Ca2ZnAsP in Cmc21 by r2SCAN meta-GGA → n-type DOS effective mass 0.55 m0, effective DOS N_c (T = 300 K) 1e+19 cm^-3, gap to the next-higher conduction band 0.96 eV, m_h* 0.48 m0, hole DOS mass m_dh 0.56 m0, valence band effective density of states N_v at 300 K 1e+19 cm^-3
Mo3Ir in Pm-3n, at 2.5 GPa by BEEF-vdW → calculated band gap E_g 0.00 eV [measured: Mo3Ir (Pm-3n) at ambient pressure: band gap 0 eV (a metal, no gap)]
FrEuF3 in #221, 151Eu Mössbauer spectrum by r2SCAN meta-GGA → δ(Eu) relative to EuF3 -14.0 mm/s, Eu quadrupole coupling constant 0.00 mm/s
YCu6O8 in #225, isolated Rh solute atom by r2SCAN meta-GGA (remark: it replaces Y; with a chemical potential of -8.09 eV for the replaced atom) → impurity solution energy relative to its pure element -0.36 eV
Rb2Sn3Br8 in #12 by r2SCAN+rVV10 → b-axis electron effective mass 0.42 m0, electron effective mass along the c axis 0.55 m0, m_e* (⊥ bc) 1.4 m0
Ca3PdAu in #14 by r2SCAN meta-GGA → first-neighbor distance r(Pd–Pd) 2.84 Å, shortest Ca–Pd bond length 2.88 Å, shortest Ca–Au bond length 2.97 Å
C5H4MgN2O5 in #4 by r2SCAN and r2SCAN+rVV10 → optical dielectric constant 2.71, ionic dielectric constant 1.58, RI 1.64, refractive index anisotropy (Δn) 0.260, reflectivity below the band gap 0.059, electronic part of the polarisability (α_el) 14.3 Å³ per formula unit
tetragonal HfO2(001)/orthorhombic Rb2PtS2(001) interface, lattice match 2 by r2SCAN+rVV10 with HSE06 band edges → VBO (HfO2 − Rb2PtS2) -5.32 eV, CBO (HfO2 − Rb2PtS2) -1.43 eV
In-W-Sn-Zn-O glass (cation ratio In:W:Sn:Zn = 49:19:18:14) by r2SCAN+rVV10 (remark: a learned potential made the glass) → volumetric mass density 6.761 g/cc, elastic modulus 96.3 GPa, average cation coordination number 5.48, average bond length 2.065 Å, formation energy per atom -1.89 eV atom⁻¹
CaPt2Zn3 in #63 by r2SCAN meta-GGA → real part of the dielectric function at 633 nm -4.5, imaginary permittivity ε″ at 633 nm 11
C16H12Cl2N4Zn in P-1 by HSE06 hybrid DFT → calculated band gap E_g 3.08 eV
MgCuAl3 in #62 by r2SCAN meta-GGA → DOS at E_F 0.26 per eV per atom